With r2SCAN meta-GGA, we obtain for Mg3Hf5N8 (space group R-3m) an atomic volume of 11.2 A^3/atom.
Calculations on ordered Ga0.375Al0.625As (space group P1) with GFN1-xTB (tight binding) yield an atomic volume of 22.5 A^3/atom.
Calculations on LiCuPdO4 (space group Imma) with r2SCAN meta-GGA yield an atomic volume of 10.4 A^3/atom.
With r2SCAN meta-GGA, we obtain for Ca3Zn4Si4 (space group Immm) an atomic volume of 18.7 A^3/atom.
With r2SCAN meta-GGA, we obtain for CoNi (space group Fd-3m) an atomic volume of 10.6 A^3/atom.
Calculations on TiV2Co6Sn3 (space group Immm) with PET-OMat-S (machine-learned potential) yield an atomic volume of 13.8 A^3/atom.
Calculations on YRh2Zn3 (space group P6/mmm) with HSE12s+SOC yield an atomic volume of 16.8 A^3/atom.
With DFT (PBEsol), we obtain for LuCuO2 (space group R-3m) (-1.6% uniaxial strain along [1-100]) an atomic volume of 14.3 A^3/atom.
With r2SCAN meta-GGA, we obtain for Ca8AgN4 (space group I4/m) an atomic volume of 21.5 A^3/atom.
Calculations on Ba2InSbP (space group P2_1/m) (at 0.5 GPa) with DFT (PBEsol) yield an atomic volume of 33.9 A^3/atom.
With LAK, we obtain for BaSc2O2 (space group I4/mmm) an atomic volume of 25.5 A^3/atom.
Calculations on a disordered solid solution of AgxCu1−xAlO2 (x = 0.367) (space group R-3m) with r2SCAN meta-GGA yield an atomic volume of 10.3 A^3/atom.
With r2SCAN meta-GGA, we obtain for Rh2InP (space group Pmmn) an atomic volume of 16.3 A^3/atom.
With r2SCAN+rVV10, we obtain for C18H14N2O2 (space group P-1) an atomic volume of 9.2 A^3/atom.
Calculations on half-Heusler TiNiPb (space group F-43m) with r2SCAN meta-GGA yield an atomic volume of 18.0 A^3/atom.
Calculations on ruthenium(VI) oxide (RuO3) (space group Imma) with r2SCAN+rVV10 yield an atomic volume of 13.1 A^3/atom.
As measured, Sr2PbO4 (Pbam) has a volume of 15.47 Å³/atom (diffraction). Calculations on strontium orthoplumbate (Sr2PbO4) (space group Pbam) with DFT (PBEsol) yield an atomic volume of 15.5 A^3/atom.
With DFT-LDA, we obtain for BaSrNiSbO6 (space group F-43m) an atomic volume of 11.9 A^3/atom.
Calculations on Co2Fe3 (space group C2/m) with PET-OMat-S (machine-learned potential) yield an atomic volume of 11.4 A^3/atom.
With HISS, we obtain for Co2Pd2GeSi (space group P4mm) (remark: doubtful) an atomic volume of 14.8 A^3/atom.
Calculations on TaNb3AsBi3 (space group Pmm2) (+1.2% uniaxial strain along [010]) with HSE06 hybrid DFT yield an atomic volume of 21.3 A^3/atom.
With HSE06 hybrid DFT, we obtain for AuGa3As2Se2 (space group P-4m2) an atomic volume of 23.8 A^3/atom.
Calculations on Nd2Ni2Cl (space group P6_3/mmc) with r2SCAN meta-GGA yield an atomic volume of 22.3 A^3/atom.
Calculations on Zr8Cr (space group I4/mmm) with PET-OMat-S (machine-learned potential) yield an atomic volume of 21.7 A^3/atom.